Within HSE06, monoclinic Rb$_{2}$KRuO$_{4}$ (space group No. 5) is found to have a max abs(m) in Ru atomic spheres of 0.49 Bohr magnetons. Within PBEsol, a neutral missing Zr atom (site 3 of 8) in monoclinic Zr$_{8}$C$_{3}$N$_{5}$ (space group No. 8) (48-atom cell, from the pure elements) is found to have an E$_{form}$ of 5.90 eV. Within r2SCAN, monoclinic NiP$_{4}$ (space group No. 12) is found to have an intensity reflection coefficient at 450 nm of 39 %, an intensity reflection coefficient at 550 nm of 44 %, an intensity reflection coefficient at 633 nm of 47 % and an intensity reflection coefficient at 650 nm of 47 %. A missing Al atom in tetragonal ordered CuGa$_{0.5}$Al$_{0.5}$Se$_{2}$ (space group No. 121) (in the growth that favours it most) was studied in r2SCAN with HSE06 band edges, where its E$_{form}$ at the VBM (q = -3) equals 3.66 eV. Within r2SCAN, orthorhombic NaZnMoO$_{4}$(OH) (space group No. 62) is found to have a wavenumber of the most intense Raman band of 917 1/cm, a percent of the area under the Raman spectrum due to the strongest band of 35, an absolute Raman efficiency of the dominant peak of 340 ×10⁻⁹ per cm per sr, a total Raman scattering efficiency S of 970 ×10⁻⁹ per cm per sr and an average electronic dielectric constant of 3.23. rocksalt neptunium monobismuthide was studied in PBEsol, where its highest spin magnetic moment among all atomic sites equals 3.703 Bohr magnetons. In experiments on it, the ordered moment is 2.42 μB (for Np). Within r2SCAN, orthorhombic Hg$_{2}$TeO$_{5}$ (space group No. 33) is found to have an energy above the convex hull of 10 meV per atom, a cohesive energy of 2.92 eV per atom, a volumetric mass density of 9.25 g/cm3 and a SOC-corrected formation energy of -0.729 eV per atom. hexagonal Sc$_{2}$Ir$_{12}$Si$_{7}$ (space group No. 174) was studied in r2SCAN, where its number of electrons in occupied 3d states per Sc atom equals 1.8, its DOS-weighted average of E − E$_{F}$ over occupied Sc 3d states equals -2.45 eV, its number of electrons in occupied 5d states per Ir atom equals 8.1, its DOS-weighted average of E − E$_{F}$ over occupied Ir 5d states equals -3.42 eV, its number of electrons in occupied 3p states per Si atom equals 2.8 and its DOS-weighted average of E − E$_{F}$ over occupied Si 3p states equals -4.92 eV. monoclinic Ca$_{2}$Bi$_{10}$O$_{17}$ (space group No. 8) was studied in r2SCAN+rVV10, where its avg. Bader vol. (Ca) equals 12.3 Å3, its avg. Bader vol. (Bi) equals 21.6 Å3 and its avg. Bader vol. (O) equals 15.2 Å3. Substitutional Eu on the Ba site in hexagonal barium aluminum borate difluoride (BaAl(BO$_{3}$)F$_{2}$) (space group No. 190) was studied in r2SCAN with HSE06 band edges (remark: further charges may be stable), where its PL band width W(300 K) for electron capture by the +1 state equals 0.65 eV. orthorhombic La$_{4}$GaN$_{2}$ (space group No. 63) was studied in r2SCAN, where its mean Bader charge on lanthanum atoms equals 1.35 e, its mean Bader charge on gallium atoms equals -1.72 e and its mean Bader charge on nitrogen atoms equals -1.83 e. An interstitial Na atom in glassy La$_{2}$Hf$_{2}$O$_{7}$ (mean over sites) was studied in HSE06 (remark: this method failed its lab check; a learned potential made the glass; the carrier often lies away from the defect), where its donor level (+1/0) above E$_{v}$ equals 4.54 eV and its donor level (+1/0) below E$_{c}$ equals 0.80 eV. Electrons in Rb2Zn3S4 (space group Ibam) was studied in HSE06 + SOC, where its peak thermoelectric power factor per relaxation time at room temperature equals 2.1 ×10¹⁰ W/(m K² s), its peak thermoelectric power factor per relaxation time at 600 K equals 5.8 ×10¹⁰ W/(m K² s) and its peak thermoelectric power factor per relaxation time at 900 K equals 11 ×10¹⁰ W/(m K² s). cubic tungsten(IV) oxide (WO$_{2}$) (space group No. 225) (-0.5% biaxial strain in the (001) plane) was studied in PBEsol, where its V/N equals 9.7 Å^3/atom. Measurements on unstrained WO2 (P21/c) find a volume of 11.09 Å³/atom (diffraction). Within r2SCAN+rVV10, monoclinic Cs$_{2}$ZrBr$_{4}$Cl$_{2}$ (space group No. 12) is found to have a number of electrons in occupied 5p states per Cs atom of 6.0, a band center ε_5p − E$_{VBM}$ of occupied Cs states of -6.43 eV, a number of electrons in occupied 4d states per Zr atom of 2.5, a number of electrons in occupied 4p states per Br atom of 5.5, a band center ε_4p − E$_{VBM}$ of occupied Br states of -1.23 eV and a number of electrons in occupied 3p states per Cl atom of 5.5. Within r2SCAN, rocksalt neodymium monophosphide is found to have an Im ε$_{inter}$ at ħω = 0.5 eV of 5.3, an Im ε$_{inter}$ at ħω = 0.75 eV of 12, an Im ε$_{inter}$ at ħω = 1 eV of 11, an Im ε$_{inter}$ at ħω = 1.25 eV of 11, an Im ε$_{inter}$ at ħω = 1.5 eV of 11 and an Im ε$_{inter}$ at ħω = 2 eV of 8.7.